Simulation summary

AM05+U run on wolframite-type InNbO4, Ti-on-Nb substitution, 1/4 substitution finished: net spin magnetisation per cell = 1 μ_B, largest atomic spin magnetic moment = 0.131 μ_B
r²SCAN+U run on triclinic Ni2V4O13 in P-1, #2 finished: density ρ = 3.37 g/cm3
r²SCAN+rVV10 run on orthorhombic CsCuCd3Te4 in C222, #21 finished: E_form = -0.57 eV/atom
GGA-PBEsol run on anti-CdI2-type Ag2O, fixed Ag2F cell finished: mean nearest-neighbour distance = 2.355 Å, O-site bond length averaged over the 6 nearest neighbours = 2.355 Å
HSE06@PBE run on sphalerite ZnSe, at a pressure of 1 GPa finished: calculated smallest valence-to-conduction band gap at the same k-point = 2.466 eV; vs experiment: ZnSe (F-43m) at ambient pressure: band gap = 2.6 eV (300 K)
PBEsol, fully quasi-harmonic run on rhombohedral YbTiN2 in R-3m, #166 finished: fully quasi-harmonic average linear thermal expansivity at 300 K using the PBEsol functional = 10.8 ×10⁻⁶ K⁻¹
PBE0@PBE run on tetragonal KLiTe in P4/nmm, #129 finished: calculated smallest valence-to-conduction band gap at the same k-point = 4.033 eV
r²SCAN run on tetragonal Ni3Be in P4/mmm, #123 finished: volume per atom = 9.6 A^3/atom
GGA-PBEsol run on B2 TiRu, at a pressure of 6 GPa (remark: without LO-TO splitting) finished: highest Γ-point phonon frequency = 245 cm-1
GGA-PBE run on hexagonal Au2AgSn in P-6m2, #187 finished: DOS within ~0.2 eV of EF = 0.467 states/eV per atom, mean Fermi velocity ⟨vF⟩ = 8.164 10⁵ m/s
r²SCAN+D4 run on monoclinic AsPH4Cl2 in Cm, #8 finished: density ρ = 2.06 g/cm3, energy relative to competing phases = 80 meV atom⁻¹
r²SCAN+U run on cubic Co2GeO4 in Fd-3m, #227 finished: calculated minimum direct band gap = 2.32 eV; vs experiment: band gap = 3.16 eV (diffuse reflectance)
r²SCAN+U run on cubic Fe8B12O29 in P-43m, #215 finished: magnetic moment per atom = 0.00 μ_B/atom
GGA-PBEsol run on cubic Nb6SnSb in Pm-3, #200 finished: density ρ = 9.177 g/cm3, mean nearest-neighbour distance = 2.680 Å, cell length a = 5.246 Å, average bond length from Sn to its 12 closest atoms = 2.939 Å, average bond length from Sb to its 12 closest atoms = 2.926 Å
isotropic Eliashberg theory in r²SCAN run on D023 HfAl3 in I4/mmm, #139 finished: r2SCAN-based critical temperature within the isotropic Migdal–Eliashberg formalism = 0.0 K
r²SCAN run on monoclinic Ni3V2O8 in P21/c, #14 finished: volume per atom = 11.1 A^3/atom; vs experiment: Ni3V2O8 (Cmce): volume = 10.70 Å³/atom (299 K, diffraction)
rev-vdW-DF2 run on KLiBaH4 in I4mm finished: density ρ = 2.85 g/cm3, energy relative to competing phases = 41 meV atom⁻¹
HSEsol run on orthorhombic Cs2AgBi in Cmcm, #63 finished: calculated minimum direct band gap = 1.38 eV, density ρ = 5.69 g/cm3, energy relative to competing phases = -21 meV atom⁻¹
r²SCAN run on monoclinic KSbO2 in C2/c, #15 finished: density ρ = 4.25 g/cm3, energy relative to competing phases = -37 meV atom⁻¹, cohesive energy Ec = 3.92 eV/atom
r²SCAN+rVV10 run on tetragonal Zr2As3Se in P4mm, #99 finished: magnetic moment per atom = 0.00 μ_B/atom
r²SCAN run on trigonal RaAcPtAu3 in P3m1, #156 finished: density ρ = 12.35 g/cm3, cohesive energy Ec = 4.35 eV/atom, electronic DOS g(EF) = 0.33 per eV per atom
r²SCAN run on zinc-blende CdTe, +3% strain along [001], no Poisson relaxation finished: electron effective mass m* = 0.08 m0; vs experiment: unstrained CdTe (zincblende, F-43m): electron mass = 0.11 m_e (300 K)
GGA-PBEsol run on tetragonal IrCuAl2 in P4/mmm, #123, fixed NiCuAl2 cell finished: lowest q = 0 optical phonon frequency ν_opt (minus sign if imaginary) = 142.5 cm-1
r²SCAN run on orthorhombic Ta2NbN in C2221, #20 finished: volume per atom = 14.8 A^3/atom
GGA-PBEsol run on half-Heusler TiCoSb finished: lowest q = 0 optical phonon frequency ν_opt (minus sign if imaginary) = 238.3 cm-1, mean phonon thermal conductivity κph at a temperature of 300 K = 24.73 W/(m·K), mean κ_lat of the monoisotopic crystal at T = 300 K = 25.31 W/(m·K); vs experiment: thermal conductivity = 19 W/(m K) (polycrystal, 295 K)
r²SCAN+rVV10 run on B8 BeTe finished: photon-energy span of the hyperbolic band = 0.00 eV, metric chroma (C*) = 14, lightness L* = 79, CIELAB a* = -10, b* component in CIE L*a*b* color space = 10, smallest principal plasma frequency ħω_p = 2.16 eV
r²SCAN run on tetragonal RbMnTe2 in I-4m2, #119 finished: density ρ = 4.62 g/cm3, energy relative to competing phases = 140 meV atom⁻¹, cohesive energy Ec = 2.88 eV/atom, electronic DOS g(EF) = 0.38 per eV per atom
r²SCAN run on rhombohedral Hg9O in R-3m, #166, wavelength: 633, thickness: 10 finished: smallest principal plasma frequency ħω_p = 4.13 eV, intermediate principal plasma energy normalized to the largest = 1, spectral reflectance at 633 nm = 53 %, plasmonic figure of merit −ε′/ε″ at 633 nm = 0.52, lightness L* = 76, CIELAB a* = 5
GGA-PBE run on monoclinic Ho2TmNbO7 in Cm, #8 finished: density ρ = 8.00 g/cm3, energy relative to competing phases = 30 meV atom⁻¹
r²SCAN run on TmAg2AsSe4 in P2 finished: volume per atom = 23.9 A^3/atom
GGA-PBE run on monoclinic HfTiV2Si4 in Pm, #6 (remark: doubtful: it includes the strain energy of another functional's geometry) finished: E_form = -0.56 eV/atom
r²SCAN+rVV10 run on cubic Ba2Ge in Fm-3m, #225 finished: density ρ = 4.58 g/cm3, energy relative to competing phases = 54 meV atom⁻¹, cohesive energy Ec = 3.45 eV/atom